At the r2SCAN+rVV10 level, V<sub>2</sub>OF<sub>2</sub> [P-3m1, trigonal] shows an incompressibility of 82 GPa.

According to GGA-PBEsol, the (1 0 0) surface of ordered Ga<sub>0.8</sub>Al<sub>0.2</sub>Sb [I-4, tetragonal] (d<sub>slab</sub> = 19.4 Å) has a CBM depth below vacuum of 4.1 eV.

At the r²SCAN level, cadmium metagermanate perovskite [Pnma, orthorhombic] shows a distance between the nearest germanium and oxygen atoms of 1.90 Å and a distance between the nearest cadmium and oxygen atoms of 2.22 Å.

According to r²SCAN, CaFeN<sub>3</sub> [Pmma, orthorhombic] has a net magnetic moment μ of 0.0 Bohr magnetons per atom.

At the r2SCAN with HSE06 band edges level, N on the O site in Sr<sub>2</sub>LaGaO<sub>5</sub> [Fmmm, orthorhombic] (lattice site 16m, reduced coordinates (0, 0.15, 0.15)) shows a N<sub>unpaired</sub> (q = +2) of 1, a N<sub>unpaired</sub> (q = +1) of 0.00 and a N<sub>unpaired</sub> (q = -1) of 0.00.

At the r2SCAN with spin–orbit coupling level, thallium bismuth telluride (TlBiTe<sub>2</sub>) [R-3m, rhombohedral] (remark: The undoped crystal's own electrons and holes change the coefficient by 10 μV/K or more up to 10¹⁹ per cm³ at 300 K, up to 10¹⁹ at 600 K and up to 10²⁰ at 900 K, and the second set's often at heavier doping and lower temperature too. Those values, of which some even have their sign reversed, hang on the gap, and on giving electrons and holes the same relaxation time. r2SCAN usually makes a gap too narrow. HSE06 gives these bands a gap of 0.05 eV) shows a Seebeck coefficient at zero doping and T = 300 K of 26 μV K⁻¹, a Seebeck coefficient at zero doping and T = 600 K of 0 μV K⁻¹ and a Seebeck coefficient at zero doping and T = 900 K of -6 μV K⁻¹.

At the r2SCAN+rVV10 level, CsPBr<sub>3</sub> [P-1, triclinic] shows a conduction-band effective mass at 17° to the b direction of 0.76 m0, an electron effective mass along a direction 23° from [101] of 1.2 m0 and an electron effective mass along a direction 14° from [11−1] of 2.1 m0.

At the MACE-MPA-0+D3(BJ) (machine-learned potential) level, BaCoAsO<sub>6</sub> [P312, trigonal] shows a wavenumber of the lowest-lying optical phonon at the Brillouin zone centre (negative if imaginary) of 91.68 cm^-1.

According to r2SCAN+U, Rb<sub>8</sub>Fe<sub>2</sub>O<sub>7</sub> [P2<sub>1</sub>/c, monoclinic] has a hole effective mass along a of 39 m0.

According to WC, UWN<sub>4</sub> [P4/mmm, tetragonal] has an electronic DOS in a window of about ±0.4 eV centered on the Fermi energy of 0.414 states/eV per atom.

At the r²SCAN level, VCu<sub>5</sub>Zn<sub>4</sub> [P4/mmm, tetragonal] shows an enthalpy of formation of -0.1 eV per atom.

According to HSE06 with spin–orbit coupling, electrons in K2LiVO4 [C2/m] (remark: The electrons are so heavy that they may hop rather than move in bands, which the calculation assumes) has a Seebeck coefficient at 300 K and a carrier concentration of 1e+18 cm⁻³ of -754 μV K⁻¹, a Seebeck coefficient at 300 K and a carrier concentration of 1e+19 cm⁻³ of -555 μV K⁻¹, a Seebeck coefficient at 300 K and a carrier concentration of 1e+20 cm⁻³ of -358 μV K⁻¹ and a Seebeck coefficient at 300 K and a carrier concentration of 1e+21 cm⁻³ of -164 μV K⁻¹.

According to r²SCAN, LiEuCu<sub>2</sub>F<sub>8</sub> [I422, tetragonal] has a conduction-band density-of-states effective mass of 16 m0, a N<sub>c</sub> at 300 K of 1.6e+21 cm^-3, an E(next same-spin CB) − E(lowest CB) of 4.73 eV, an absolute energy difference between the majority- and minority-spin conduction band edges of 1.47 eV, an effective mass of holes of 21 m0 and a hole density-of-states effective mass of 8.7 m0.

At the r²SCAN level, Hf<sub>2</sub>W<sub>10</sub>Mo<sub>9</sub>C<sub>21</sub> [P3, trigonal] (intermediate defect pair) shows a shortest Hf–Hf distance of 4.100 Å.

According to r²SCAN, the (1 1 0) surface of chromium metal (Cr) [Im-3m, cubic] (Cr-terminated, with Cr beneath) has a surface energy σ of 2.8 J/m². Experiment gives Cr (Im-3m) a mean surface energy of 2.3 J/m² (solid at melting point).

According to r2SCAN shifted to the HSE06 gap, Ba<sub>2</sub>AgTeO<sub>6</sub> [I4/m, tetragonal] has a long-wavelength refractive index of 2.47, a clamped-ion dielectric permittivity ε(∞) of 6.10, a refractive index at a wavelength of 589 nm of 2.53, a birefringence Δn at long wavelengths of 0.483, a birefringence Δn at 589 nm of 0.458 and a photon energy at which the direct absorption coefficient reaches 1 μm⁻¹ of 1.61 eV.

According to r²SCAN, Ca<sub>2</sub>LaNbO<sub>6</sub> [R3, rhombohedral] (remark: signs depend on the cell's orientation) has an ionic Pockels coefficient r33 of 10.4 pm/V, an ionic Pockels coefficient r51 of 2.33 pm/V, an ionic Pockels coefficient r22 of -1.44 pm/V, an ionic Pockels coefficient r13 of 1.66 pm/V, an ionic Pockels coefficient r11 of 1.03 pm/V and an ionic Pockels coefficient r41 of 1.00 pm/V.

According to r²SCAN, bismuth oxyselenide (Bi<sub>2</sub>O<sub>2</sub>Se) [I4/mmm, tetragonal] (pressurized to 10 GPa) has a single-crystal elastic constant C33 of 187.2 GPa, a single-crystal elastic constant C44 of 38.78 GPa, a VRH Poisson's ratio of 0.324, a polycrystalline P-wave velocity of 4.428 km s⁻¹, a transverse sound velocity v<sub>t</sub> of the polycrystalline aggregate of 2.259 km s⁻¹ and a Debye temperature derived from elastic moduli of 293.2 K. When Bi2O2Se (I4/mmm) at ambient pressure is measured, the Poisson's ratio is 0.36, the longitudinal speed of sound is 3541 m/s and the transverse speed of sound is 1637 m/s.

According to r²SCAN, SrCa<sub>2</sub>Ag<sub>2</sub>Al<sub>7</sub> [R-3m, rhombohedral] has a reflectivity at 450 nm of 58 %, a reflectivity at 550 nm of 60 %, a reflectivity at 633 nm of 61 % and a reflectivity at 650 nm of 62 %.

At the optB86b-vdW level, Ti2Mo2C3 [C2/m] shows an electronic DOS in a window of about ±0.2 eV centered on the Fermi energy of 0.384 states/eV per atom.

At the r²SCAN level, HfTaC2 [R-3m] shows a distance between the nearest tantalum and carbon atoms of 2.24 Å and a distance between the nearest hafnium and carbon atoms of 2.30 Å.

According to r2SCAN with HSE06 band edges, Al on the Si site in tricadmium silicate (Cd<sub>3</sub>SiO<sub>5</sub>) [P4/nmm, tetragonal] (Δμ at the growth limit of lowest defect ΔH<sub>f</sub>) (remark: further charges may be stable) has an E<sub>f</sub>(q = -1, E<sub>F</sub> = E<sub>VBM</sub>) of 2.64 eV.

According to r²SCAN, Sr<sub>2</sub>BeZrS<sub>5</sub> [Cmc2<sub>1</sub>, orthorhombic] has an a-axis electron effective mass of 0.26 m0, an electron effective mass along c of 1.1 m0 and an electron effective mass along the b axis of 4.3 m0.

At the r²SCAN level, Mg<sub>2</sub>In<sub>8</sub>Bi [P4/mmm, tetragonal] shows a product of resistivity and electron mean free path along the least favourable axis of 13.0 ×10⁻¹⁶ Ω m².

At the r²SCAN level, BiTiS2 [P2/c] shows an incompressibility of 72 GPa.

At the r²SCAN level, Ba<sub>2</sub>Pd<sub>2</sub>Ag<sub>15</sub> [R-3m, rhombohedral] shows an interband ε<sub>2</sub> averaged over 800–2500 nm of 39.

At the HSE level, N on the S site in ordered GeSe<sub>0.875</sub>S<sub>0.125</sub> [P-1, triclinic] (remark: further charges may be stable) shows a zero-phonon line (ZPL) for electron capture at q = 0 of 1.24 eV, a lattice relaxation energy for electron capture by the 0 charge state of 0.31 eV, an avg. phonon energy (e⁻ capture at q = 0) of 36 meV, a lower bound on the Huang–Rhys factor S for electron capture in charge state 0 of 8.6, a classical energy barrier to non-radiative electron capture by the defect in charge state 0 of 0.70 eV and a luminescence band maximum for radiative capture of an electron by the defect with charge 0 of 0.93 eV.

At the r²SCAN level, fluorite-type lanthanum dihydride [Fm-3m, cubic] ((110) biaxial strain, ε = +1%) shows an electronic DOS in a window of about ±0.2 eV centered on the Fermi energy of 0.309 states/eV per atom, an average electron speed at the Fermi level of 5.277 10⁵ m/s, a direction-averaged ω<sub>p</sub> of 3.930 eV, a ⟨ρλ⟩ (orientational average) of 17.54 10⁻¹⁶ Ω m², a ΔE vs. the undeformed cell of 1.322 meV per atom and an avg. in-plane stress (+ = tension) of 1.362 GPa. Measurements on LaH2 (Fm-3m) find a plasma energy of 3.88 eV (film, ellipsometry).

At the r²SCAN level, the (1 0 1) surface of chalcopyrite cadmium germanium phosphide (terminated by a half-occupied layer of P, with Cd beneath) shows an outward displacement of the outermost P atoms relative to the slab centre of -0.38 Å.

According to optB88-vdW, the (10-10) surface of Ca<sub>3</sub>AuIn<sub>3</sub>Ge<sub>2</sub> [P-62m, hexagonal] (d<sub>slab</sub> = 6.3 Å) has an electronic DOS in a window of about ±0.2 eV centered on the Fermi energy of 0.827 states/eV per atom.

At the r2SCAN+rVV10 level, C<sub>7</sub>H<sub>14</sub>BiNO<sub>2</sub>S<sub>2</sub> [P2<sub>1</sub>, monoclinic] shows a first-order pressure coefficient of the electronic gap of -103 meV/GPa, a calculated V(dE_g/dV) of 1.36 eV, a calculated change in the smallest direct energy gap per unit volumetric strain of 1.11 eV and a bulk modulus B of 13.2 GPa.

According to r²SCAN, Zr<sub>5</sub>Ta [Cm, monoclinic] has an energy width ΔE of the hyperbolic window of 0.00 eV and an interband ε<sub>2</sub> averaged over 800–2500 nm of 57.